r2SCAN+rVV10 predicts that Bi₉I₂ in P2₁/m, no. 11 has a unscreened plasma energy of free electrons of 2.19 eV, a least unscreened plasma energy over polarisations of 1.42 eV, a lowest plasmon of 15.00 eV, a sunlight absorbed by an opaque piece of 48 %, a daylight through a 10 nm film of 14 % and a width of hyperbolic range of 0.00 eV.

r²SCAN predicts that La₆YMg₅ in Cmmm, no. 65 (remark: metallic, and in good metals electrons carry most of the heat) has a bulk over shear modulus of 1.84, a longitudinal sound speed of 3.59 km/s, a transverse sound speed of 2.02 km/s, a mean sound speed of 2.24 km/s, a Debye temperature of 210 K and a minimum lattice thermal conductivity of 0.42 W/(m K).

r²SCAN gives ordered Cd₀.₂Zn₀.₈S in P3m1, no. 156 a theoretical band gap of 1.97 eV. Experiment gives Cd0.2Zn0.8S (alloy, F-43m) a band gap of 3.25 eV (film, 190 nm, optical absorption).

r2SCAN+rVV10 gives RbCuAu2S2 in C2/m a quadrupole coupling size (Cu) of 39.3 MHz, a highest NQR line (Cu) of 19.7 MHz, a field gradient Vzz (S) of -6.31 ×10²¹ V/m², a field gradient's asymmetry (S) of 0.18, a quadrupole coupling size (S) of 10.6 MHz and a highest NQR line (S) of 5.33 MHz.

r²SCAN predicts that Mg6Ni2Ag in Immm has a states at the Fermi level of 0.41 per eV per atom.

r²SCAN predicts that La5AlSi2 in I4/mcm has a log moment slope with log volume of 2.06 and a hydrostatic bulk modulus of 42.6 GPa.

r2SCAN+rVV10 predicts that cubic AlAs(100) on top of tetragonal Cu₂CdSnS₄(001) has a work of separation of 1.49 J/m², a shortest distance across of 2.34 Å and an interface dipole of 0.978 eV.

optB88-vdW gives CoCu₆ in R-3, no. 148 a density of states within about 0.2 eV of the Fermi level of 0.708 states/eV per atom, a spin polarisation near the Fermi level of -54.11 % and a largest spin moment on one atom of 1.302 μB.

r²SCAN gives a dilute Mo dopant in V₃GeN in Cmcm, no. 63 (remark: it replaces V; with a chemical potential of -0.57 eV for the replaced atom) a heat of solution from its element of 0.34 eV.

r²SCAN predicts that VFe2 in I4/mmm has a reflectance (450 nm) of 51 %, a reflectance (550 nm) of 51 %, a reflectance (633 nm) of 52 % and a reflectance (650 nm) of 52 %.

r²SCAN gives MgPt₂In in P4/mmm, no. 123 an absorption of a small sphere in water (400 to 700 nm) of 18 μm²/μm³ and an absorption of a small sphere in water (700 to 1350 nm) of 5.9 μm²/μm³.

r²SCAN predicts that ZnIrF6 in P-31c has an energy above hull of 6 meV/atom, a cohesive energy of 3.74 eV/atom, a density of 6.29 g/cm³, a formation energy with spin-orbit coupling of -2.039 eV/atom and a cohesive energy with spin-orbit coupling of 3.68 eV/atom.